First-principles data

With RPBE, we obtain for CuMg4O5 (space group Pnnm) (compare: mixture) a volume in RPBE of 10.13 Å³ per atom, a formation energy in RPBE of -2.056 eV per atom and a largest moment on an atom in RPBE of 0.42 μB.
With RPBE, we obtain for Ir₂Zn₃Sn₅ (space group C2/c) (compare: mixture) a volume in RPBE of 22.15 Å³ per atom and a formation energy in RPBE of -0.194 eV per atom.
In experiments on YGa2 (P6/mmm), the volume is 21.10 Å³/atom (diffraction) and the formation enthalpy is -204.3 kJ/mol (powder, high-temperature direct synthesis calorimetry). Calculations on YGa2 (space group P6/mmm) (compare: elements) with RPBE yield a volume in RPBE of 21.77 Å³ per atom and a formation energy in RPBE of -0.637 eV per atom.